Values from experiment

[measured] KLi6TaO6 (R-3m, hexagonal axes, Z = 3, experiment): unit cell volume = 422.6 Å³, or 10.06 Å³ per atom
[measured] BaMgF4 (Cmc21, 24 atoms per cell, 10 K, diffraction): unit cell volume = 346.2 Å³, or 14.42 Å³ per atom
[measured] LuN (Fm-3m, Z = 4, powder): unit cell volume = 107.9 Å³, or 13.48 Å³ per atom
[measured] CeInS2O (P4/nmm, 10 atoms per cell, 150 K, diffraction): unit cell volume = 200.7 Å³, or 20.07 Å³ per atom
[measured] TlNiF3 (cubic perovskite, Pm-3m, Z = 1, after heat treatment under high pressure): unit cell volume = 68.92 Å³, or 13.78 Å³ per atom
[measured] Bi12PbO20 (I23, 66 atoms per cell, 293 K, diffraction): unit cell volume = 1090 Å³, or 16.52 Å³ per atom
[measured] BaH15C6P3O13 (P-1, Z = 2, 293 K, diffraction): unit cell volume = 783.8 Å³, or 10.31 Å³ per atom
[measured] Nb2Be17 (Th2Zn17 type, R-3m, hexagonal axes, 57 atoms per cell): unit cell volume = 515.3 Å³, or 9.04 Å³ per atom